Computed values

Hf3Co2In3 (space group No. 189) was studied in r²SCAN, where its K0 equals 123 GPa.

Within r²SCAN, a (001) slab of Fe5SiB2 (space group No. 140) is found to have a work function φ of 4.69 eV.

Within vdW-DF2, rock-salt cerium monosulfide is found to have a K0 of 61 GPa. Measurements on it find a bulk modulus of 82 GPa.

LaYAlGe (space group Amm2) was studied in r²SCAN, where its saturation magnetization equals 0.067 T and its spin polarization at the Fermi level equals 19 %.

Within r²SCAN+U, Ba2LaFeO6 (space group No. 225) (at 600 kelvin) is found to have a cubic-to-harmonic force ratio in percent at classical thermal displacements of 21, a percent 4-phonon contribution to τ⁻¹ of heat-carrying phonons of 29 and a 100 × κC/(κP + κC) of 24.

Within r²SCAN, NaPbGaF6 (space group No. 149) is found to have an energy above the convex hull of 16 meV/atom, an E_coh of 4.17 eV atom⁻¹, a ρ_calc of 5.16 g/cm³ and a formation energy with SOC of -2.794 eV atom⁻¹.

NaZnInF4 (space group No. 11) was studied in r²SCAN, where its energy above the convex hull equals 43 meV/atom, its E_coh equals 3.68 eV atom⁻¹ and its ρ_calc equals 4.46 g/cm³.

nickel(II) perchlorate (Ni(ClO4)2) (space group No. 148) (at 300 kelvin) was studied in r²SCAN+rVV10, where its cubic-to-harmonic force ratio in percent at classical thermal displacements equals 13.

Within HSE, C11H11N5O5 (space group No. 2) is found to have a calculated direct band gap of 2.19 eV and a calculated Eg (with SOC) of 2.15 eV.

Nb2CoPt (space group P4/mmm) was studied in r²SCAN, where its L* value equals 82, its CIE a* equals -2, its yellowness (b*) equals 3 and its C* equals 4.

Within HSE, SrCe2Se2F4 (space group No. 139) is found to have a calculated direct band gap of 2.16 eV.

Within r²SCAN, RTA (RbTiO(AsO4)) (space group No. 33) is found to have a 4p-projected electron count per As site in the occupied bands of 1.2, an occupied As 4p band center relative to the valence band maximum of -4.50 eV, a 2p-projected electron count per O site in the occupied bands of 5.0 and an occupied O 2p band center relative to the valence band maximum of -2.01 eV.

CsEuTaS4 (space group P21/m) was studied in r²SCAN+rVV10, where its 5p-projected electron count per Cs site in the occupied bands equals 6.0, its occupied Cs 5p band center relative to the valence band maximum equals -9.37 eV, its 5d-projected electron count per Eu site in the occupied bands equals 1.4, its 4f-projected electron count per Eu site in the occupied bands equals 6.9, its occupied Eu 4f band center relative to the valence band maximum equals -0.10 eV and its 5d-projected electron count per Ta site in the occupied bands equals 3.6.

The Ba self-interstitial (Ba_i) in Ba2Sn3O8 (space group No. 12) was studied in r²SCAN with HSE06 band edges (remark: further charges may be stable), where its number of singly occupied orbitals in the +2 charge state equals 0.00 and its number of singly occupied orbitals in the +1 charge state equals 1.

K3YTe2O9 (space group P63/mmc) was studied in r²SCAN, where its mean K Bader volume equals 18.4 Å^3, its mean Y Bader volume equals 12.3 Å^3, its mean Te Bader volume equals 8.7 Å^3 and its mean O Bader volume equals 15.4 Å^3.

O-site N neighboring interstitial H (N_O–H_i) in hexagonal lanthanum(III) oxide was studied in PBE0 (remark: the host may rearrange around N_O–H_i(+2); the host may rearrange around N_O(+1)), where its binding energy Eb ((N_O–H_i)^•• formed from N_O^• + H_i^•, isolated defects minus complex) equals 0.54 eV.

Ag2GeSeS2 (space group No. 36) was studied in r²SCAN, where its volume equals 23.6 Å3/atom.

Mg-site Er (Er_Mg) in MgBeSe2 (space group No. 122) was studied in r²SCAN with HSE06 band edges (remark: further charges may be stable), where its number of unpaired non-4f electrons (q = +1) equals 0.00 and its number of unpaired non-4f electrons (q = 0) equals 1.

Within r²SCAN, SrPdTeO6 (space group P312) is found to have a F_vib including zero-point energy at 50 K of 71 meV/atom, a F_vib including zero-point energy at 100 K of 69 meV/atom, a F_vib including zero-point energy at 200 K of 60 meV/atom, a F_vib including zero-point energy at 298 K of 45 meV/atom, a F_vib including zero-point energy at 600 K of -39 meV/atom and a F_vib including zero-point energy at 1000 K of -204 meV/atom.

Within MACE-MPA-0 (machine-learned potential), zinc metatitanate (ZnTiO3) (space group No. 36) is found to have a formation enthalpy of -2.47 eV atom⁻¹. In experiments on ZnTiO3 (R-3), the formation enthalpy is -309.1 kcal/mol (298 K).

Within r²SCAN+rVV10, the Ti5Al2C3 (0001)/hexagonal gallium nitride (0001)A interface, fit 2 (remark: this method failed a lab check: work of separation) is found to have a W_sep of 4.74 J/m2.

Ge2SeS (space group No. 26) was studied in r²SCAN+rVV10 and r²SCAN, where its vibrational frequency with the highest IR intensity equals 223 cm-1, its band strength A of the most intense IR absorption equals 334 km/mol, its total infrared intensity equals 1606 km/mol and its highest longitudinal-optic (LO) polar mode frequency equals 323 cm-1.

Electrons in the conduction band of mixed-valence perovskite CsAuI3 was studied in r²SCAN + spin-orbit coupling (remark: The undoped crystal's own electrons and holes change the coefficient by 10 μV/K or more up to 10¹⁸ per cm³ at 600 K and up to 10¹⁹ at 900 K, and the second set's often at heavier doping and lower temperature too. Those values hang on the gap, and on giving electrons and holes the same relaxation time. r2SCAN usually makes a gap too narrow. HSE06 gives these bands a gap of 0.73 eV), where its Seebeck coefficient (1e+18 cm⁻³ doping, 300 K) equals -499 μV/K, its Seebeck coefficient (1e+19 cm⁻³ doping, 300 K) equals -301 μV/K, its Seebeck coefficient (1e+20 cm⁻³ doping, 300 K) equals -113 μV/K and its Seebeck coefficient (1e+21 cm⁻³ doping, 300 K) equals -24 μV/K.

Within LDA, the (110) surface of YSc2Al (space group P4mm) (11.7 Å film) is found to have a work function φ of 2.76 eV.